DFT results

Formula; Symmetry; System; Functional; Remark; Result; measured
LiV2F10·2H2O; P1, No. 1; -; DFT-HSE06; -; theoretical band gap 1.97 eV; -
Ni2IrPt3; Cmmm; -; DFT-r2SCAN; -; cell volume per atom 13.7 Å3/atom; -
TiS5; Cmcm; -; r2SCAN+SOC; The undoped crystal's own electrons and holes change the coefficient by 10 μV/K or more up to 10¹⁹ per cm³ at 300 K, up to 10¹⁹ at 600 K and up to 10²⁰ at 900 K, and the second set's often at heavier doping and lower temperature too. Those values, of which some even have their sign reversed, hang on the gap, and on giving electrons and holes the same relaxation time. r2SCAN usually makes a gap too narrow. HSE06 gives these bands a gap of 0.06 eV; "intrinsic Scc(300 K) 32 μV/K; intrinsic Scc(600 K) 52 μV/K; intrinsic Scc(900 K) 64 μV/K"; -
radium silver tin sulfide RaAg2SnS4; I222, No. 23; (010) facet, 7.2 Å film; DFT-r2SCAN; -; theoretical direct band gap 2.058 eV; -
Ga2Mg2Se2S3; P-3m1, No. 164; at 300 K; r2SCAN+rVV10; -; "median mean free path of heat-carrying phonons 45 nm; thermal-conductivity-weighted median phonon group velocity 2.5 km/s; median phonon scattering time for heat-carrying modes 19 ps"; -
tantalum phosphide TaP; P-62m, No. 189; -; PET-OMat-S (machine-learned potential); without LO-TO splitting; highest phonon wavenumber at q = 0 (without LO–TO splitting) 404 cm⁻¹; TaP (non-centrosymmetric body-centred tetragonal (NbAs type), I41md): highest zone-centre phonon 410.9 cm⁻¹ (single crystal, 300 K, polarized micro-Raman)
thallium strontium aluminum oxide TlSr4Al2O9; I4/mmm, No. 139; -; DFT-r2SCAN; -; "Im ε_inter at ħω = 0.5 eV 2.1; Im ε_inter at ħω = 0.75 eV 1.0; Im ε_inter at ħω = 1 eV 1.4; Im ε_inter at ħω = 1.25 eV 0.82; Im ε_inter at ħω = 1.5 eV 0.33; Im ε_inter at ħω = 2 eV 1.5"; -
alpha-AgSbS2; C2/c, No. 15; H at an interstitial site (H_i), in the growth that favours it most; r2SCAN with HSE06 band edges; -; E_form (EF at midgap) 1.21 eV; -